crystal  space group  system  method  remark  result  measured
InP(110)/Cu2CdGeTe4(001) stack  -  -  r2SCAN+rVV10  -  ideal work of separation (W_sep) 0.55 J/m2; shortest interatomic distance across the interface 2.21 angstrom; interface dipole (ID) -0.05 eV  -
tetragonal Tl2HgSnSe4  I-42m  hole transport  HSE06 with spin–orbit coupling  -  thermopower at 900 K for a doping level of 1e+18 cm⁻³ 507 μV K⁻¹; thermopower at 900 K for a doping level of 1e+19 cm⁻³ 354 μV K⁻¹; thermopower at 900 K for a doping level of 1e+20 cm⁻³ 169 μV K⁻¹; thermopower at 900 K for a doping level of 1e+21 cm⁻³ 49 μV K⁻¹  -
monoclinic Na3LaBi2S6  C2/m  -  DFT (r2SCAN)  -  atomic volume 24 A^3/atom  -
rhombohedral Cs2CeCd3F12  R-3m  -  DFT (r2SCAN)  -  ΔE_hull 93 meV atom⁻¹; cohesive energy E_c 4.03 eV per atom; density 4.20 g/cm³  -
tetragonal Ti2Fe2CoIrGa2  P-4m2  -  DFT (r2SCAN)  -  Co–Ga nearest-neighbor distance 2.51 angstrom; Fe–Ga nearest-neighbor distance 2.51 angstrom; Ti–Fe nearest-neighbor distance 2.52 angstrom; Ti–Ir nearest-neighbor distance 2.56 angstrom  -
rhombohedral La7MnCl12  R-3  -  r2SCAN+rVV10  -  formation energy -2.2 eV per atom  -
triclinic Sr3Ru2O9  P-1  -  DFT (r2SCAN)  -  relative change in magnetic moment per unit volumetric strain, (dM/M)/(dV/V) 0.01; inverse volume compressibility 33.1 GPa  -
rhombohedral IrO3  R-3c  -  DFT (r2SCAN)  -  avg. Bader charge (Ir) 2.29 e; avg. Bader charge (O) -0.76 e  -
monoclinic Ba2ZnSbAs  P21/m  temperature: 300 K  r2SCAN+rVV10  -  lattice contribution to the thermal conductivity 1.3 W/m·K; lattice thermal conductivity κ_pure of isotopically pure material 1.3 W/m·K; lattice thermal conductivity at a grain size of 100 nm 1.0 W/m·K; lattice contribution to the thermal diffusivity 1.1 mm²/s; C_V 1.17 MJ/(m³ K); heat-capacity-weighted anharmonic linewidth (% of frequency) 2.0  -
tetragonal CuSnSbO6  P42nm  -  DFT (r2SCAN)  -  conduction-band effective mass parallel to the ab plane 5.1 m_e; electron effective mass along c 8.9 m_e  -
BaAg2GaF8  P-1  -  DFT (r2SCAN)  -  bulk modulus B 44 GPa  -
B2 LuPd  -  -  r2SCAN+rVV10  -  lattice parameter a 3.399 angstrom  a = 3.415 Å (diffraction)
trigonal Ba2SeCl2  P-3m1  -  r2SCAN+rVV10  -  EFG V_zz (Ba) 3.39 ×10²¹ V/m²; EFG asymmetry (Ba) 0.00; absolute value of the nuclear quadrupole coupling constant of barium 19.3 MHz; highest nuclear quadrupole resonance frequency of barium 9.67 MHz; EFG V_zz (Se) -2.41 ×10²¹ V/m²; EFG asymmetry (Se) 0.00  -
tetragonal Ni4Pt4Cu  I4/mmm  -  r2SCAN with spin–orbit coupling  -  orbital contribution to the Cu magnetic moment with spins oriented along the c axis -0.005 μ_B; Pt orbital moment for magnetization along the a axis 0.092 μ_B  -
hexagonal ScAuO2  P63/mmc  +1% (0001) biaxial strain, out-of-plane dimension fixed  DFT (PBEsol)  -  computed E_g (direct) 1.982 eV  -
orthorhombic ErAlGe  Cmcm  -  r2SCAN with spin–orbit coupling  The undoped crystal's own electrons and holes change the coefficient by 10 μV/K or more up to 10²¹ per cm³ at 300 K, up to 10²¹ at 600 K and up to 10²¹ at 900 K, and the second set's often at heavier doping and lower temperature too. Those values hang on the overlap, and on giving electrons and holes the same relaxation time. r2SCAN can close a real gap  a-axis electrical conductivity per relaxation time σ/τ of the undoped material at 300 K 470 ×10¹⁸ per Ω m s; a-axis electrical conductivity per relaxation time σ/τ of the undoped material at 600 K 480 ×10¹⁸ per Ω m s; a-axis electrical conductivity per relaxation time σ/τ of the undoped material at 900 K 480 ×10¹⁸ per Ω m s; undoped electrical conductivity over relaxation time along the b axis at 300 K 240 ×10¹⁸ per Ω m s; undoped electrical conductivity over relaxation time along the b axis at 600 K 240 ×10¹⁸ per Ω m s; undoped electrical conductivity over relaxation time along the b axis at 900 K 230 ×10¹⁸ per Ω m s  -
Sc8GeTe4Se3  R-3m  -  DFT (r2SCAN)  -  real part ε_1 of the complex permittivity for 633 nm light 3.0; imaginary part of the dielectric function at 633 nm 7.6  -
tetragonal CaCo2As2  I4/mmm  -  DFT (r2SCAN)  -  free-carrier plasma energy without interband screening 4.18 eV; minimum unscreened plasma energy over polarizations 3.91 eV; energy of the lowest plasmon mode 17.78 eV; −ε_1/ε_2 at 633 nm 0.01; solar energy absorption of an opaque layer 49 %; visible light transmittance of a 10 nm film 34 %  plasma energy 3.22 eV (single crystal, in the basal plane, 300 K, ab-plane reflectance)
monoclinic Cs2RbTlPd2S4  Cm  shear strain of +3.38% between the [001] and [010] directions  DFT (r2SCAN)  -  total (electronic + ionic) dielectric constant 13  -
tetragonal Y4GaS3  I4/mmm  -  DFT (r2SCAN)  -  reflectance at 450 nm 33 %; reflectance at 550 nm 39 %; reflectance at 633 nm 44 %; reflectance at 650 nm 45 %  -
vysotskite (PdS)  -  O substitutional on S (OS), at the allowed chemical potentials that minimize its formation energy  r2SCAN with HSE06 band edges  -  formation energy at the VBM for charge state +2 1.27 eV; formation energy at the VBM for charge state 0 0.77 eV  -
tetragonal V2CoGa  P4/mmm  -  DFT (r2SCAN)  -  Co–Ga nearest-neighbor distance 2.56 angstrom; distance between nearest vanadium atoms 2.56 angstrom  -
Rh2Cu2Zn3  R-3m  -  DFT (PBEsol)  -  D(E) averaged from about 0.4 eV below to about 0.4 eV above E_F 0.499 states/eV per atom; Hill-averaged shear modulus G_H 47.94 GPa; E_Hill 131.6 GPa; single-crystal elastic constant C11 287.9 GPa; single-crystal elastic constant C12 130.0 GPa; single-crystal elastic constant C13 107.3 GPa  -
monoclinic AsS  C2/c  pressurized to 1.5 GPa  HSE06+D3(BJ)  doubtful  CBM effective mass 0.53 m_e  -